crystal & symmetry & case & theory & remark & result & measured \\
\hline
K3 Np2 Pu1 Te6 & C2/m & - & r2SCAN+rVV10 & - & number of 3p electrons per potassium atom in filled states 6.0; potassium 3p band centre (filled states only, valence band top at zero) -14.23 eV; number of 6d electrons per neptunium atom in filled states 2.0; number of 5f electrons per neptunium atom in filled states 4.2; neptunium 5f band centre (filled states only, valence band top at zero) -0.73 eV; number of 6d electrons per plutonium atom in filled states 2.1 & - \\
Li4 Sm1 Te8 Tm3 & R-3m & - & r2SCAN+rVV10 & - & formation enthalpy -1.51 eV/atom & - \\
Ru1 Si1 Sm1 & P4/nmm & - & r²SCAN & - & G 53.2 GPa; modulus of elasticity 135 GPa; Poisson's ratio 0.27; ρ 7.75 g/cm3; inverse volume compressibility 92.0 GPa; universal anisotropy index A^U 1.2 & - \\
Ag1 S2 Sc1 & P-3m1 & conduction-band electrons & HSE06 + SOC & - & (PF/τ)_max (300 K) 12 ×10¹⁰ W/(m K² s); (PF/τ)_max (600 K) 35 ×10¹⁰ W/(m K² s); (PF/τ)_max (900 K) 68 ×10¹⁰ W/(m K² s) & - \\
Mg1 Sr2 Zn1 & P4/mmm & - & r²SCAN & - & D(EF) 0.77 per eV per atom & - \\
melt-quenched amorphous hafnium-silicon-nitrogen-oxygen (18.2 at.% Hf, 18.2 at.% Si, 18.2 at.% N and 45.5 at.% O) & - & B_Si, mean over sites & r²SCAN & the same calculation in HSE06 failed its lab check in oxides; a learned potential made the glass & acceptor ionization energy (0/-) 0.41 eV & - \\
HfPd2 & I4/mmm & - & WC & - & lowest optical-branch frequency at the BZ center (negative for an imaginary mode) 133.1 cm-1 & - \\
Sr2Ag3In6 & P-62m & - & r²SCAN & - & reflectivity (450 nm) 58 %; reflectivity (550 nm) 64 %; reflectivity (633 nm) 63 %; reflectivity (650 nm) 63 % & - \\
Cr2 Cu1 Ni1 & P4/mmm & - & SCAN+rVV10 & - & net spin moment 0.00 μB per atom & - \\
4H-SiC(000-1)/IrGe interface & - & - & r²SCAN & - & interfacial energy 1.25 J/m2 & - \\
Al1 Be2 N4 P1 & Pmn21 & - & r²SCAN & - & volume 8.4 Å³ per atom & - \\
Ir1 La2 Pt3 Sb4 & P-4m2 & - & r²SCAN & - & absorption cross section per unit volume of a small sphere in water from 400 to 700 nm 17 μm²/μm³; absorption cross section per unit volume of a small sphere in water from 700 to 1350 nm 6.7 μm²/μm³ & - \\
Co3 Pd1 & P63/mmc & spins alternating (0001) planes & GGA-PBEsol & - & density of states within about 0.2 eV of the Fermi energy 1.950 states/eV per atom; maximum local spin moment 1.475 Bohr magnetons; energy relative to the ferromagnetically initialized state 315.5 meV per Co atom & - \\
Br5 Ga1 Na4 & C2/m & - & HSE & - & calculated energy band gap 4.25 eV & - \\
Co1 K1 O2 & P4/nmm & - & r2SCAN+U & - & number of 3p electrons per potassium atom in filled states 5.9; potassium 3p band centre (filled states only, valence band top at zero) -12.45 eV; number of 3d electrons per cobalt atom in filled states 6.9; cobalt 3d band centre (filled states only, valence band top at zero) -4.18 eV; number of 2p electrons per oxygen atom in filled states 5.1; oxygen 2p band centre (filled states only, valence band top at zero) -2.55 eV & - \\
PbO2 & I4/m & -1.5% uniaxial strain along [110] & GGA-PBEsol & without LO-TO splitting & maximum zone-center phonon frequency (no LO-TO splitting) 605 cm-1 & unstrained PbO2 (P42/mnm): highest zone-centre phonon 653 cm⁻¹ (Raman) \\
Na4SeS & P4/mmm & - & r²SCAN & - & electric field gradient (EFG) Vzz at sulfur nuclei -0.64 ×10²¹ V/m²; EFG asymmetry parameter η at the S site 0.00; unsigned quadrupole coupling constant (QCC) of S 1.08 MHz; maximum sulfur nuclear quadrupole resonance (NQR) frequency 0.538 MHz & - \\
Cr7 Nb6 & R-3m & - & r²SCAN & - & μ_0M_s 0.016 T; spin polarization ratio at the Fermi level 2 % & - \\
Y2ZrRu3 & Cmmm & - & r²SCAN & - & average partial charge on yttrium by Bader partitioning 1.51 e; average partial charge on zirconium by Bader partitioning 1.51 e; average partial charge on ruthenium by Bader partitioning -1.51 e & - \\
skutterudite IrP3 & - & Ir 4f core level, reference: iridium, in space group 225 & r²SCAN & - & EB measured from E_VBM 62.08 eV; binding energy shift ΔEB 1.28 eV; initial-state component of the XPS chemical shift 0.44 eV; core-hole screening contribution to the binding energy shift 0.84 eV & - \\
Ag1 Sb1 Se2 & I41/amd & 121Sb Mössbauer spectrum & r²SCAN & - & Sb isomer shift δ (vs. InSb) -6.10 mm/s; EFG asymmetry parameter η at the Sb site 0.00 & - \\
Br6 K2 Na1 Np1 & P21/c & - & r2SCAN+U & - & formation enthalpy -1.96 eV/atom & - \\
Ga1 Ge2 Si1 & I-42d & - & r²SCAN & - & unsigned quadrupole coupling constant (QCC) of Ge 4.49 MHz; maximum germanium nuclear quadrupole resonance (NQR) frequency 0.748 MHz; electric field gradient (EFG) Vzz at silicon nuclei 0.00 ×10²¹ V/m² & - \\
As2 O6 Pb1 & P-31m & - & r²SCAN & - & bulk/shear modulus ratio 2.09; speed of longitudinal sound waves 5.68 km s⁻¹; sound velocity vT (shear mode) 3.07 km s⁻¹; average sound speed v_avg 3.42 km s⁻¹; Debye temperature (ΘD) 437 K; κL,min 1.2 W/mK & - \\